DFT results

[DFT-r2SCAN] Y2Fe2Rh2IrB4 (space group Fmmm): energy above hull = 60 meV/atom, cohesive energy = 6.09 eV/atom, states at Fermi level = 0.36 per eV per atom, unenhanced Sommerfeld coefficient = 9.2 mJ/(mol K²), density = 8.32 g/cm³, formation energy with spin-orbit coupling = -0.601 eV/atom
[DFT-r2SCAN] Ba2Au15In2 (space group R-3m): energy above hull = 35 meV/atom, cohesive energy = 3.50 eV/atom, states at Fermi level = 0.40 per eV per atom, unenhanced Sommerfeld coefficient = 18.1 mJ/(mol K²), density = 14.45 g/cm³, formation energy with spin-orbit coupling = -0.331 eV/atom
[DFT-r2SCAN] Mg2Co3Si (space group R-3m): energy above hull = 0.0 meV/atom, cohesive energy = 3.91 eV/atom, states at Fermi level = 0.56 per eV per atom, unenhanced Sommerfeld coefficient = 7.86 mJ/(mol K²), density = 5.30 g/cm³
[DFT-r2SCAN] CeMg2Rh3 (space group P-3m1): energy above hull = 0.0 meV/atom, cohesive energy = 4.62 eV/atom, states at Fermi level = 0.34 per eV per atom, unenhanced Sommerfeld coefficient = 4.80 mJ/(mol K²), density = 8.20 g/cm³
[DFT-r2SCAN] AuIn2 (space group Fm-3m): energy above hull = 0.0 meV/atom, cohesive energy = 3.05 eV/atom, states at Fermi level = 0.33 per eV per atom, unenhanced Sommerfeld coefficient = 2.31 mJ/(mol K²), density = 9.99 g/cm³, formation energy with spin-orbit coupling = -0.330 eV/atom; vs lab value: Sommerfeld coefficient 3.15 mJ/(mol K²), density 10.3 g/cm³, formation enthalpy -18 kcal/mol (298.15 K)
[DFT-r2SCAN] ScNi2Al3 (space group P6/mmm): energy above hull = 31 meV/atom, cohesive energy = 4.67 eV/atom, states at Fermi level = 0.40 per eV per atom, unenhanced Sommerfeld coefficient = 5.70 mJ/(mol K²), density = 4.56 g/cm³
[r2SCAN+rVV10] AgAuSnSe4 (space group Imma): energy above hull = 88 meV/atom, cohesive energy = 3.20 eV/atom, states at Fermi level = 0.28 per eV per atom, unenhanced Sommerfeld coefficient = 4.62 mJ/(mol K²), density = 7.14 g/cm³, formation energy with spin-orbit coupling = -0.166 eV/atom
[DFT-r2SCAN] Fe4Ni5 (space group Immm): energy above hull = 88 meV/atom, cohesive energy = 4.68 eV/atom, states at Fermi level = 0.68 per eV per atom, unenhanced Sommerfeld coefficient = 14.40 mJ/(mol K²), density = 8.49 g/cm³
[DFT-r2SCAN] Ir2CuB2 (space group I4/mmm): energy above hull = 33 meV/atom, cohesive energy = 6.30 eV/atom, states at Fermi level = 0.30 per eV per atom, unenhanced Sommerfeld coefficient = 3.50 mJ/(mol K²), density = 14.41 g/cm³, formation energy with spin-orbit coupling = -0.190 eV/atom
[DFT-r2SCAN] Co3GeN (space group Cmcm): energy above hull = 123 meV/atom, cohesive energy = 4.51 eV/atom, states at Fermi level = 0.28 per eV per atom, unenhanced Sommerfeld coefficient = 3.35 mJ/(mol K²), density = 8.51 g/cm³
[DFT-r2SCAN] Ta4Fe2N (space group Fd-3m): energy above hull = 0.0 meV/atom, cohesive energy = 7.09 eV/atom, states at Fermi level = 0.42 per eV per atom, unenhanced Sommerfeld coefficient = 7.00 mJ/(mol K²), density = 14.36 g/cm³, formation energy with spin-orbit coupling = -0.532 eV/atom
[r2SCAN+rVV10] La3RhTe2 (space group I4/mmm): energy above hull = 61 meV/atom, cohesive energy = 5.35 eV/atom, states at Fermi level = 0.68 per eV per atom, unenhanced Sommerfeld coefficient = 9.60 mJ/(mol K²), density = 6.73 g/cm³, formation energy with spin-orbit coupling = -1.422 eV/atom
[DFT-r2SCAN] YbPb (space group P4/mmm): energy above hull = 0.0 meV/atom, cohesive energy = 3.06 eV/atom, states at Fermi level = 0.65 per eV per atom, unenhanced Sommerfeld coefficient = 3.06 mJ/(mol K²), density = 11.15 g/cm³, formation energy with spin-orbit coupling = -0.658 eV/atom; vs lab value: formation enthalpy -116.9 kJ/mol (298 K, Knudsen effusion mass spectrometry)
[DFT-r2SCAN] Mg2Ni3P (space group R-3m): energy above hull = 0.0 meV/atom, cohesive energy = 3.94 eV/atom, states at Fermi level = 0.52 per eV per atom, unenhanced Sommerfeld coefficient = 7.38 mJ/(mol K²), density = 5.61 g/cm³
[DFT-r2SCAN] Y2Sc6Zr (space group P6/mmm): energy above hull = 91 meV/atom, cohesive energy = 4.14 eV/atom, states at Fermi level = 1.28 per eV per atom, unenhanced Sommerfeld coefficient = 27.18 mJ/(mol K²), density = 3.81 g/cm³
[DFT-r2SCAN] LaZr2Co2 (space group I4/mmm): energy above hull = 202 meV/atom, cohesive energy = 5.00 eV/atom, states at Fermi level = 0.68 per eV per atom, unenhanced Sommerfeld coefficient = 8.00 mJ/(mol K²), density = 7.16 g/cm³
[DFT-r2SCAN] FeCuSb (space group R3m): energy above hull = 97 meV/atom, cohesive energy = 3.60 eV/atom, states at Fermi level = 0.52 per eV per atom, unenhanced Sommerfeld coefficient = 3.69 mJ/(mol K²), density = 8.01 g/cm³, formation energy with spin-orbit coupling = 0.100 eV/atom
[DFT-r2SCAN] LuIr3B2 (space group P6/mmm): energy above hull = 14 meV/atom, cohesive energy = 7.08 eV/atom, states at Fermi level = 0.28 per eV per atom, unenhanced Sommerfeld coefficient = 3.96 mJ/(mol K²), density = 16.26 g/cm³, formation energy with spin-orbit coupling = -0.714 eV/atom
[DFT-r2SCAN] HfPtGe (space group Pnma): energy above hull = 108 meV/atom, cohesive energy = 6.27 eV/atom, states at Fermi level = 0.05 per eV per atom, unenhanced Sommerfeld coefficient = 0.36 mJ/(mol K²), density = 14.71 g/cm³, formation energy with spin-orbit coupling = -0.946 eV/atom
[r2SCAN+rVV10] CoTeI (space group Pmmn): energy above hull = 81 meV/atom, cohesive energy = 3.13 eV/atom, states at Fermi level = 0.28 per eV per atom, unenhanced Sommerfeld coefficient = 1.98 mJ/(mol K²), density = 6.61 g/cm³, formation energy with spin-orbit coupling = -0.139 eV/atom
[DFT-r2SCAN] NiIr2 (space group P-3m1): energy above hull = 43 meV/atom, cohesive energy = 6.27 eV/atom, states at Fermi level = 1.06 per eV per atom, unenhanced Sommerfeld coefficient = 7.47 mJ/(mol K²), density = 18.6 g/cm³, formation energy with spin-orbit coupling = 0.017 eV/atom
[DFT-r2SCAN] Zr8C3N2 (space group C2/m): energy above hull = 27 meV/atom, cohesive energy = 7.14 eV/atom, states at Fermi level = 0.36 per eV per atom, unenhanced Sommerfeld coefficient = 11.0 mJ/(mol K²), density = 6.47 g/cm³
[DFT-r2SCAN] La5Sn2Ge (space group Pbam): energy above hull = 20 meV/atom, cohesive energy = 4.60 eV/atom, states at Fermi level = 0.52 per eV per atom, unenhanced Sommerfeld coefficient = 9.92 mJ/(mol K²), density = 6.22 g/cm³, formation energy with spin-orbit coupling = -0.845 eV/atom
[r2SCAN+rVV10] AgAuTe2 (space group Immm): energy above hull = 52 meV/atom, cohesive energy = 3.03 eV/atom, states at Fermi level = 0.28 per eV per atom, unenhanced Sommerfeld coefficient = 2.64 mJ/(mol K²), density = 8.81 g/cm³, formation energy with spin-orbit coupling = -0.027 eV/atom